compound; space group; system; method; mean atomic volume [Å3/atom]; experiment
Al2NP; Pmn21; external pressure of 3 GPa; PBEsol+D3; 14.2; -
Hf3Sc3CoSb2; P-62m; -; SG4; 20.6; -
HgTe (mercury telluride); F-43m; under biaxial strain of -1.2% in the (001) plane; Stillinger-Weber (force field); 33.4; unstrained HgTe (F-43m): volume 33.85 Å³/atom (diffraction)
LuSe5; Cmcm; under biaxial strain of -1.5% in the (010) plane; rev-vdW-DF2; 26.0; -
La2NiPtO6; C2/m; parallel spins; DFT-PBEsol; 12.1; -
Dy2PdGeO6; C2/c; -; DFT-r2SCAN; 12.9; -
MgRh5Zn6; Immm; -; DFT-r2SCAN; 13.6; -
SrCa2Ti2O7; P42/mnm; -; DFT-r2SCAN; 12.2; -
Cs2In2Sb2I; I4/mmm; -; r2SCAN+rVV10; 40.8; -
Y2Ni2Zn; C2/c; -; DFT-r2SCAN; 18.4; -
Ga5N4Sb; R3m; -; PET-MAD-S 1.6 (machine-learned potential); 14.5; -
Rb4La3NpSe8; R-3m; -; r2SCAN+rVV10; 33.2; -